Task: estimate the DFT (r2SCAN) result for orthorhombic As3 Ga6 P2 Sb1 (Pmm2, orthorhombic).
Answer: cell volume per atom 22.8 Å3/atom

Q: What does r2SCAN+rVV10 give for CdGa4Sb4Se (Imm2)?
A: The cell volume per atom is 28.4 Å3/atom.

Q: What does DFT (r2SCAN) give for orthorhombic Rh1 V1 (Cmmm, orthorhombic)?
A: The cell volume per atom is 13.4 Å3/atom.
In experiments on Rh1 V1 (P4/mmm), the volume is 13.58 Å³/atom (diffraction).

Q: What does DFT (r2SCAN) give for YbMgGa4 (P-6m2)?
A: The cell volume per atom is 18.9 Å3/atom.